Simulation summary

* cubic HfAl$_{2}$ (#227): r²SCAN shear modulus 107 GPa, Young's modulus 250 GPa
* Tl$_{2}$AlGaSe$_{2}$Te$_{2}$, nanosheet: HSE06+D3(BJ) calculated band gap 1.53 eV
* Ti2NbTaN4 (Cmmm): r²SCAN volume 10.1 Å³/atom
* hexagonal RbCl$_{3}$ (#194): r²SCAN, of the electrons alone, at long wavelengths birefringence 1.226, refractive index 2.057
* rucklidgeite (PbBi2Te4) (R-3m): derived from perturbation theory for the dielectric response (r²SCAN) largest principal refractive index 5.20, mean Born charge of Pb 5.42 e
* tetragonal GaAlN$_{2}$ (#123), +0.75% uniaxial strain along [110]: GGA-PBEsol volume 8.9 Å³/atom
* orthorhombic InS (Pnnm): r²SCAN+rVV10 density 5.15 g/cm³, energy above competing phases -35 meV/atom, cohesive energy 3.57 eV/atom; vs measured: density = 5.2 g/cm³ (orthorhombic, 298 K)
* Ge–45% Si alloy with aluminum doping of 10^16.6 cm⁻³, grown at 600 °C under a hydrogen partial pressure of 10^−1 bar and post-annealed at 300 °C: VASP (PBEsol with hybrid band edges) log10 of the holes per cm³ 16.59, acceptor level 0.0185 eV, supersaturation -0.654 eV
* cubic zinc oxide (#216), +1.5% biaxial strain in the (111) plane: Tersoff (force field) volume 12.0 Å³/atom; vs measured: unstrained ZnO (P63mc): volume = 11.80 Å³/atom (diffraction)
* orthorhombic NaLiNiH$_{4}$ (#47): r²SCAN energy of formation -0.26 eV/atom
* monoclinic barium pyrosulfate (#5): r²SCAN net moment 0.00 μB/atom
* tetragonal LiNi$_{4}$O$_{4}$F (#139): r²SCAN+U energy of formation -1.58 eV/atom
* pyrargyrite silver thioantimonite, gap: HSE06, wavelength: 589, thickness: 500: r²SCAN+rVV10 calculated Kane energy of the transition across the least direct gap 0.04 eV
* rhombohedral InGaS$_{2}$ (#160): HSE06 calculated least direct gap 1.94 eV
* B1 potassium hydride: GGA-PBEsol shear modulus (Hill average) 11.13 GPa, Young's modulus (Hill average) 26.70 GPa, elastic constant C11 32.10 GPa, elastic constant C12 6.14 GPa, elastic constant C44 10.04 GPa, highest zone-centre vibration of the computed cell 651.4 cm⁻¹
* monoclinic Na$_{2}$CuSiO$_{4}$ (#7): r²SCAN (remark: the magnetic order is undecided) largest atomic moment 0.68 μB, magnetisation 0.12 T, lead of parallel spins over the best other order 1 meV per magnetic atom
* rhombohedral MgZnGeTe$_{3}$ (#160): r²SCAN+rVV10 density 5.07 g/cm³, energy above competing phases 64 meV/atom, cohesive energy 2.99 eV/atom
* rhombohedral Cs$_{4}$CdBiP (#160): GGA-PBE energy of formation -0.37 eV/atom
* TlSe-type thallium indium ditelluride: r²SCAN net moment 0.00 μB/atom
* cubic ThBi (#225): r²SCAN phonon-limited resistivity at 300 K 32.1 μΩ cm
* trigonal MgZn$_{2}$S$_{2}$Te (#156): r²SCAN hole mass (harmonic mean over directions) 0.317 m_e
* monoclinic SbAsO$_{3}$ (#14): r²SCAN+rVV10 lowest optical vibration at Γ 18 cm⁻¹, highest vibration at Γ, with the longitudinal shift 880 cm⁻¹, least principal static permittivity 6.57
* rhombohedral Ba$_{6}$Ni$_{5}$O$_{15}$ (#155): r²SCAN density 6.22 g/cm³, energy above competing phases 11 meV/atom, cohesive energy 5.03 eV/atom
* tetragonal PaAsTe (#129): r²SCAN density 9.23 g/cm³, energy above competing phases 35 meV/atom, cohesive energy 4.86 eV/atom, states at Fermi level 0.73 per eV per atom